compound, space group, system, expt., method, volume per atom [Å3/atom]
copper, -, +1% uniaxial strain along [110], unstrained Cu (Fm-3m): volume 11.81 Å³/atom (diffraction), PET-OMat-S (machine-learned potential), 11.8
VMnAl2, P4/mmm, -3% biaxial strain in the (001) plane, -, SevenNet-0 (machine-learned potential), 13.7
FeTa2O6, P42/mnm, -, volume 11.52 Å³/atom (diffraction), r2SCAN+U+rVV10, 11.5
yttrium oxyorthogermanate, Cmc21, -, "Y2GeO5 (C2/c): volume 14.09 Å³/atom (300 K, diffraction)", r²SCAN, 13.4